Simulation summary

According to r²SCAN, Mg3CuAg4 in I4/mmm has an electric field gradient Vzz at Cu of 0.27 ×10²¹ V/m², a copper electric field gradient (EFG) asymmetry parameter of 0.00, a Cu NQCC (absolute value) of 1.42 MHz, a maximum copper nuclear quadrupole resonance (NQR) frequency of 0.710 MHz, an electric field gradient Vzz at Ag of 2.50 ×10²¹ V/m² and a silver electric field gradient (EFG) asymmetry parameter of 0.89.
According to r²SCAN, Ca3SiO5 in P63mc (at 300 K) has a lattice thermal conductivity (kL) of 3.5 W/m·K, an isotopically pure κph of 3.5 W/m·K, a κph with boundary scattering for 100 nm grains of 2.9 W/m·K, a lattice thermal diffusivity αL of 1.5 mm²/s, an isochoric heat capacity per unit volume of 2.28 MJ/(m³ K) and a Cv-weighted anharmonic phonon linewidth as % of frequency of 2.5.
At the r²SCAN level, monoclinic Ru5Si3 in No. 8 shows a Ru 4d electron count per atom (filled states) of 7.4, a Ru 4d-band center vs. EF (occupied states) of -3.05 eV, a Si 3p electron count per atom (filled states) of 2.6 and a Si 3p-band center vs. EF (occupied states) of -4.86 eV.
At the r²SCAN level, hexagonal SrNi2Al9 in No. 191 shows a mean on-site force constant Φii of Sr of 44 N/m, a mean on-site force constant Φii of Ni of 182 N/m and a mean on-site force constant Φii of Al of 111 N/m.
At the r2SCAN+U level, cubic Ra2MnNpO6 in No. 225 shows a calculated energy band gap of 1.70 eV.
At the r²SCAN level, the (010) surface of orthorhombic Cu2GeTe3 in No. 44 (slab thickness = 18.8 Å) shows a DOS within ~0.2 eV of EF of 0.157 states/eV per atom.
In the lab, CuSbS2 (Pnma) shows a smallest direct gap of 1.45 eV (powder, diffuse reflectance). At the HSE level, chalcostibite CuSbS2 in No. 62 shows a calculated direct gap Eg^dir of 1.68 eV.
According to r2SCAN+rVV10, rhombohedral Bi3InS6 in No. 160 has a me* in the ab plane of 0.18 m₀ and an electron effective mass along c of 13 m₀.